DFT results

Task: estimate the DFT (r2SCAN) result for Pd6Pt2Sn in C2/m.
Answer: states at Fermi level with spin-orbit coupling 0.98 per eV per atom

Q: What does DFT (r2SCAN) give for Zn4Sr3Ba3 in Amm2?
A: The energy above hull is 58 meV/atom, the cohesive energy is 1.85 eV/atom and the density is 4.11 g/cm³.

Q: What does r2SCAN+rVV10 give for ZrSi2 (010)/Pd7Se4 (100)?
A: The work of separation is 3.31 J/m², the shortest distance across is 2.30 Å and the contact potential is -0.921 eV.

Task: estimate the DFT (r2SCAN) result for Ra (radium) in Im-3m (remark: metallic, and in good metals electrons carry most of the heat).
Answer: bulk over shear modulus 1.47, longitudinal sound speed 1.66 km/s, transverse sound speed 0.99 km/s, mean sound speed 1.10 km/s, Debye temperature 78 K and minimum lattice thermal conductivity 0.12 W/(m K)

Task: estimate the rev-vdW-DF2 result for the (110) surface plane of VCo in Pm-3m (film 12.1 angstroms in thickness).
Answer: net magnetic moment 0.65 μB/atom

Q: What does DFT (r2SCAN) give for PbK6F8 in R-3?
A: The nearest neighbours (Pb–F) is 2.44 Å and the nearest neighbours (K–F) is 2.63 Å.

Task: estimate the DFT (r2SCAN) result for Ag4Y3Ge4 in Immm (remark: metallic, and in good metals electrons carry most of the heat).
Answer: electronic thermal conductivity by Wiedemann Franz at 300 K 22 W/(m K), bulk over shear modulus 1.78, longitudinal sound speed 4.72 km/s, transverse sound speed 2.67 km/s, mean sound speed 2.97 km/s, Debye temperature 325 K and minimum lattice thermal conductivity 0.76 W/(m K)

Q: What does optB88-vdW give for rutile MnF2 in P42/mnm (remark: without LO-TO splitting)?
A: The highest zone-center phonon frequency is 454 cm-1.
When it is measured, the highest zone-centre phonon is 480.5 cm⁻¹ (rutile, antiferromagnetic, 5 K, Raman scattering).

Q: What does DFT (r2SCAN) give for AgC2N3 (silver dicyanamide) in Pnma (pressurized to 8 GPa)?
A: The longest distance from C to its first shell of neighbours is 1.284 Å and the change in volume is -20.59 %.

Q: What does r2SCAN shifted to the HSE06 gap give for CrY2N4 in P2_1/m?
A: The refractive index at long wavelengths is 2.71, the electronic permittivity is 7.36, the refractive index at 589 nm is 2.94, the birefringence at long wavelengths is 0.138, the birefringence at 589 nm is 0.185 and the onset of direct absorption at 1 per μm is 2.78 eV.

Q: What does r2SCAN+rVV10 give for tin-119 Mössbauer spectra of SnBaS2 in Pmn2_1?
A: The isomer shift against CaSnO3 or SnO2 (Sn) is 3.37 mm/s, the quadrupole splitting (Sn) is 0.64 mm/s, the field gradient Vzz (Sn) is -7.09 ×10²¹ V/m² and the field gradient's asymmetry (Sn) is 0.76.

Task: estimate the r2SCAN+rVV10 result for BeHgTe2 in Pmc2_1.
Answer: energy above hull 36 meV/atom, cohesive energy 2.68 eV/atom, density 6.92 g/cm³ and formation energy with spin-orbit coupling -0.279 eV/atom